First-principles data

r2SCAN meta-GGA predicts that Ti2Rh6B [Fm-3m] has a net magnetization of 0.00 μB per atom.

DFT (PBEsol) gives Ba3SrTe4 [Pm-3m] a calculated band gap of 1.47 eV.

r2SCAN meta-GGA gives Mn2Co3CuAl2 [Pn-3m] a density of 7.03 g/cm^3, an atomization energy per atom of 4.30 eV atom⁻¹ and a N(E_F) of 0.27 per eV per atom.

r2SCAN+U gives AgF5Mn2 [No. 44] a net magnetization of 0.00 μB per atom.

r2SCAN+rVV10 predicts that ClO2F [Cm] has a density of 2.26 g/cm^3 and an atomization energy per atom of 2.28 eV atom⁻¹.

In experiments on Fe3B (tetragonal, I-4), the density is 7.3 g/cm³. r2SCAN meta-GGA gives Fe3B (triiron boride) [No. 182] a density of 6.81 g/cm^3, an atomization energy per atom of 4.95 eV atom⁻¹ and a N(E_F) of 0.662 per eV per atom.

r2SCAN+U gives Fe3La4O12 [No. 5] an average volume per atom of 13.9 Å³ per atom.

In experiments on LiGaSe2 (Pna21), the band gap is 3.66 eV (at 80 K, from the optical absorption edge, on a single crystal). HSE06 hybrid DFT predicts that LiGaSe2 (lithium gallium diselenide) [No. 33] has a calculated direct gap E_g^dir of 3.21 eV.